DFT results

r2SCAN run on MgIn2Sn5 in Imm2, No. 44 finished: mean Bader charge (Mg) = 1.44 e, mean Bader charge (In) = 0.04 e, mean Bader charge (Sn) = -0.30 e
PBEsol run on BaPdH6 in R-3m, No. 166, same cell size and shape as SrPdH6 finished: lowest optical phonon at the zone centre (negative if imaginary) = 113.2 cm⁻¹
a learned potential, on a structure that the potential relaxed and DFT didn't run on Ho3ZrSb5 in P6_3/mcm, No. 193 finished: volume by a learned potential, on a structure that it relaxed and DFT didn't = 25.07 Å³ per atom, formation energy by a learned potential, on a structure that it relaxed and DFT didn't = -1.006 eV per atom, energy above rivals by a learned potential, on a structure that it relaxed and DFT didn't = 94 meV per atom
r2SCAN+rVV10 run on K2Mn3Te4 in Ibam, No. 72, absolute temperature 300 K finished: cubic forces at classical thermal displacements percent of harmonic = 25, four phonon percent of heat carrying phonons scattering = 16, tunnelling percent of conductivity = 13
r2SCAN run on Pt2NiAgCo8 in P2/m, No. 10, uniaxial [010] strain of +2% finished: density of states within about 0.4 eV of the Fermi level = 0.748 states/eV per atom, spin polarisation near the Fermi level = -65.49 %, largest spin moment on one atom = 2.119 μB, energy relative to the unstrained cell = 1.131 meV/atom, uniaxial stress, positive in tension = 1.383 GPa
r2SCAN run on TiCu5Zn2 in I4/mmm, No. 139 finished: quadrupole coupling size (Zn) = 4.77 MHz, highest NQR line (Zn) = 1.43 MHz
HSE06 run on Pb4N2BrI in R-3m finished: calculated band gap = 0.0 eV
PBE0 run on delafossite PdCrO2 finished: spin moment of Cr = 2.42 μB; vs experiment: ordered moment 2.2 μB (delafossite, single crystal, for Cr, 2 K, single-crystal neutron diffraction)
r2SCAN+rVV10 shifted to the HSE06 gap run on C32H34N4O6 in P-1, No. 2 finished: calculated onset above band gap = 0.94 eV, onset of direct absorption at 10 per μm = 3.55 eV, direct absorption at 589 nm = 0.00 per μm, efficiency of an ideal solar cell 0.5 μm thick by direct absorption = 3.7 %
r2SCAN+rVV10 run on C2H8N8O6Sr in C2/c finished: field gradient Vzz (Sr) = -2.21 ×10²¹ V/m², field gradient's asymmetry (Sr) = 0.98, quadrupole coupling size (Sr) = 16.3 MHz, highest NQR line (Sr) = 2.49 MHz, field gradient Vzz (C) = 1.49 ×10²¹ V/m², field gradient's asymmetry (C) = 0.34
PBEsol run on Y4ZnC2Bi in P-6m2, No. 187 finished: density of states within about 0.2 eV of the Fermi level = 0.747 states/eV per atom, shear modulus (Hill average) = 30.06 GPa, Young's modulus (Hill average) = 79.72 GPa, elastic constant C11 = 135.5 GPa, elastic constant C12 = 50.31 GPa, elastic constant C13 = 56.95 GPa
r2SCAN run on BaIr2P2 in I4/mmm, No. 139 finished: volume = 20 Å³/atom; vs experiment: volume 19.58 Å³/atom (diffraction)
r2SCAN+U run on PuSb4O12 in Im-3, No. 204 finished: nearest neighbours (Sb–O) = 1.97 Å, nearest neighbours (Pu–O) = 2.52 Å
r2SCAN+rVV10 with HSE06 band edges run on TmNiSb(110)/La2O2Te(103) heterostructure (remark: 4f levels left out) finished: valence offset (film less substrate) = 1.12 eV, conduction offset (film less substrate) = -1.11 eV
r2SCAN run on Ca2Ni2Ge2N in C2/m, No. 12 finished: resistivity times mean free path along worst axis = 38.2 ×10⁻¹⁶ Ω m²
r2SCAN run on La2Mg4FePt in Amm2 finished: field gradient Vzz (Fe) = 8.65 ×10²¹ V/m², field gradient's asymmetry (Fe) = 0.55
r2SCAN run on MgNi3 in R-3m, No. 166 finished: net moment = 0.3 μB/atom
r2SCAN run on HoAl2 in Fd-3m (remark: 4f levels left out) finished: calculated band gap = 0.0 eV
r2SCAN with spin–orbit coupling run on ScNbIr2Sb2 in Pmn2_1, No. 31 (remark: The undoped crystal's own electrons and holes change the coefficient by 10 μV/K or more up to 10¹⁸ per cm³ at 600 K and up to 10¹⁹ at 900 K, and the second set's often at heavier doping and lower temperature too. Those values, of which some even have their sign reversed, hang on the gap, and on giving electrons and holes the same relaxation time. HSE06 gives these bands a gap of 0.94 eV) finished: undoped Seebeck coefficient (300 K) = -29 μV/K, undoped Seebeck coefficient (600 K) = -53 μV/K, undoped Seebeck coefficient (900 K) = -63 μV/K
PBEsol run on BaIrNiAs2 in I-4m2, (100) surface, 4.0 Å film finished: calculated band gap = 0.0 eV
HSE06 run on C16H26Co2O4P2 in P-1, No. 2 finished: calculated band gap = 4.2 eV
r2SCAN+rVV10 run on Y5BiTe4 in I4/mmm, No. 139 finished: bulk modulus = 67 GPa
r2SCAN run on LaPd2Cu in Pnma, No. 62 finished: mean Bader charge (La) = 1.53 e, mean Bader charge (Pd) = -0.71 e, mean Bader charge (Cu) = -0.11 e
r2SCAN run on CrAl10 in Fd-3m finished: mean Bader basin volume (Cr) = 20.0 Å³, mean Bader basin volume (Al) = 16.1 Å³
r2SCAN run on Ca2SnS3 in Immm, No. 71 finished: elastic constant (C11) = 104 GPa, elastic constant (C12) = 22.1 GPa, elastic constant (C13) = 50.0 GPa, elastic constant (C22) = 137 GPa, elastic constant (C23) = 22.9 GPa, elastic constant (C33) = 109 GPa
r2SCAN run on Sc3As2Se in Immm finished: elastic constant (C44) = 50.1 GPa, elastic constant (C55) = 85.7 GPa, elastic constant (C66) = 50.2 GPa
BLYP run on Cu2ZnSiS2Se2 in Fmm2, No. 42, -2% (001) biaxial strain finished: calculated band gap = 0.5 eV
r2SCAN run on Sr3Sc4O9 in R-3, No. 148 (remark: without LO-TO splitting) finished: top optical phonon = 754 cm-1
r2SCAN run on LaScGe in I4/mmm, No. 139 finished: mean on site force constant (La) = 82 N/m, mean on site force constant (Sc) = 79 N/m, mean on site force constant (Ge) = 82 N/m
r2SCAN with HSE06's shift run on a-Ge25In18Te57 (remark: a learned potential made the glass; this method failed a lab check: Tauc gap, between like materials) finished: calculated Tauc gap = 0.580 eV
PET-MAD-S 1.6 (machine-learned potential) run on BaMg4Sn2Si in P4/mmm, No. 123 finished: bulk modulus = 44 GPa
r2SCAN run on BaLa3Au4 in Pm, No. 6 finished: absorption of a small sphere in water (400 to 700 nm) = 30 μm²/μm³, absorption of a small sphere in water (700 to 1350 nm) = 5.7 μm²/μm³